Simulation summary

formula & symmetry & system & experimental value & theory & remark & result \\
\hline
K₄GeBr₆ & P4/mnc & - & - & r2SCAN+rVV10 & - & ⟨q_Bader⟩(K) 0.85 e; ⟨q_Bader⟩(Ge) 0.95 e; ⟨q_Bader⟩(Br) -0.72 e \\
PbScO₅As & C2/c & - & - & r²SCAN & - & electron effective mass me* at 10° to [101̄] 0.76 m₀; electron effective mass me* at 13° to [101] 1.1 m₀; me*[010] 3.8 m₀ \\
Au₂P₃ & C2/m & conduction-band electrons & - & r2SCAN + spin-orbit coupling & The undoped crystal's own electrons and holes change the coefficient by 10 μV/K or more up to 10¹⁹ per cm³ at 300 K, up to 10²⁰ at 600 K and up to 10²⁰ at 900 K, and the second set's often at heavier doping and lower temperature too. Those values, of which some even have their sign reversed, hang on the overlap, and on giving electrons and holes the same relaxation time. r2SCAN can close a real gap. HSE06 gives these bands no gap & maximum power factor divided by relaxation time at 300 K 6.2 ×10¹⁰ W/(m K² s); maximum power factor divided by relaxation time at 600 K 19 ×10¹⁰ W/(m K² s); maximum power factor divided by relaxation time at 900 K 37 ×10¹⁰ W/(m K² s) \\
TiAl3-type Pd₃Ta & - & uniaxially strained by +3.6% along [100], zero transverse strain & - & PET-MAD-S 1.6 (machine-learned potential) & - & lowest ω_opt(Γ) (< 0 if imaginary) 101.8 cm^-1 \\
Co2GaGe & Fm-3m & - & - & SevenNet-0 (machine-learned potential) & without LO-TO splitting & highest-frequency Γ mode without LO–TO splitting 200 cm^-1 \\
fergusonite LaNbO4 & C2/c & Y substituting for Nb, 1 in 4 & undoped LaNbO4 (monoclinic fergusonite, C2/c): band gap = 4.35 eV (powder, UV-vis diffuse reflectance) & PBEsol & - & calculated largest spacing between adjacent energy levels near the Fermi level 3.502 eV; calculated energy of the lowest unoccupied state relative to the highest occupied state 0.000 eV \\
Pt₃Fe & P6₃/mmc & - & Pt3Fe (Pm-3m): formation enthalpy = -0.214 eV per atom & r²SCAN & - & E_form -0.25 eV/atom \\
NpCo₂Ag₂S₆ & C2/m & - & - & r2SCAN shifted to the HSE06 gap & - & index of refraction at 589 nm almost perpendicular to the ab-plane 3.67; refractive index nb at 589 nm 4.35; refractive index n at 5° from [100] (λ = 589 nm) 4.74 \\
NiSiO3 & R-3 & on the lattice of NiGeO3 & - & HSE06 & - & magnetization M 0.40 Bohr magnetons per atom \\
corundum-type In2O3 & R-3c & - & optical gap = 3.7 eV (corundum (α)) & HSE06 & - & calculated VBM–CBM gap 2.80 eV \\
C₅H₄O₂N₄ & P1̄ & - & - & HSE06 & - & calculated min. direct gap 4.20 eV; calculated E_gap with SO coupling 4.19 eV \\
C14H12ClCoN11 & P21 & - & - & r2SCAN+rVV10 & - & magnitude of the Cl quadrupole coupling constant 7.78 MHz; highest nuclear quadrupole resonance frequency of chlorine 4.14 MHz \\